{"formula": "K2Ga2IBr5", "sg": "P1", "xc": "M05-2X", "calculated band gap [eV]": 3.58}
{"formula": "cubic zirconium tungstate", "sg": "P213", "xc": "r²SCAN0", "calculated band gap [eV]": 6.40, "measured": "optical gap = 4.0 eV (at an unstated temperature)"}
{"formula": "Li2Sn2Se3", "sg": "C2/m", "xc": "HSE", "calculated band gap [eV]": 0.69}
{"formula": "wurtzite cadmium(II) selenide", "case": "on the r2SCAN+rVV10 structure", "xc": "r²SCAN0", "calculated band gap [eV]": 2.48, "measured": "band gap = 1.74 eV (hexagonal)"}
{"formula": "orthorhombic CeRhAs", "sg": "Pnma", "xc": "B3LYP", "calculated band gap [eV]": 0.00}
{"formula": "Nb2CoIrNi8", "sg": "P-4m2", "xc": "PBEsol+DMFT", "calculated band gap [eV]": 0.00}
{"formula": "monoclinic BaRu2O8", "sg": "C2/m", "xc": "HSE", "remark": "doubtful", "calculated band gap [eV]": 1.07}
{"formula": "orthorhombic CuPdS2", "sg": "Pmna", "xc": "HSE", "calculated band gap [eV]": 0.00}
{"formula": "MnTe", "sg": "Cmc21", "xc": "GGA-PBEsol", "calculated band gap [eV]": 1.16, "measured": "MnTe (NiAs type, P63/mmc): optical gap = 1.3 eV (approximate value)"}
{"formula": "monoclinic Pb2CdO2Br2", "sg": "C2/m", "xc": "HSE", "calculated band gap [eV]": 3.09}
{"formula": "GaS", "sg": "Pnnm", "case": "started as P21/c", "xc": "HSE", "calculated band gap [eV]": 3.05, "measured": "GaS (P63/mmc): band gap = 2.55 eV (derivative of transmittance and reflectance spectra)"}
{"formula": "trigonal Hf2Sn3Te10", "sg": "P-3m1", "case": "-2% biaxial strain in the (0001) plane", "xc": "HSE06+D3(BJ)", "calculated band gap [eV]": 0.00}
{"formula": "trigonal Hf3TiS5Se3", "sg": "P3m1", "xc": "LDA", "calculated band gap [eV]": 0.00}
{"formula": "cubic copper(II) hexafluorozirconate", "xc": "r²SCAN+D3(BJ)", "calculated band gap [eV]": 0.00}
{"formula": "KIr(HF2)F4", "sg": "P1", "xc": "HSE", "calculated band gap [eV]": 2.47}
{"formula": "tetragonal Li2BrCl", "sg": "P-4m2", "xc": "HSE", "calculated band gap [eV]": 6.44}
{"formula": "monoclinic Ca2TmTaO6", "sg": "P21/c", "xc": "HSE", "remark": "4f levels left out", "calculated band gap [eV]": 5.75}
{"formula": "CuPN2", "sg": "I-42d", "case": "+0.8% biaxial strain in the (100) plane", "xc": "DD-PBE0", "calculated band gap [eV]": 3.20}
{"formula": "rhombohedral Mg2SSe", "sg": "R-3m", "case": "+1% biaxial strain in the (0001) plane", "xc": "GGA-PBEsol", "calculated band gap [eV]": 1.97}
{"formula": "monoclinic BaSeO3 (barium selenite)", "sg": "P21/m", "xc": "HSE", "calculated band gap [eV]": 5.28}
{"formula": "rhombohedral MgIn4SnS8", "sg": "R3m", "xc": "HSE", "calculated band gap [eV]": 0.00}
{"formula": "TaNb2HfN4", "sg": "Pmm2", "xc": "PBEsol+DMFT", "calculated band gap [eV]": 0.00}
{"formula": "hexagonal BaHfAs2", "sg": "P63/mmc", "xc": "HSE", "calculated band gap [eV]": 0.00}
{"formula": "cubic SrCaAgBi", "sg": "F-43m", "xc": "HSE", "calculated band gap [eV]": 0.15}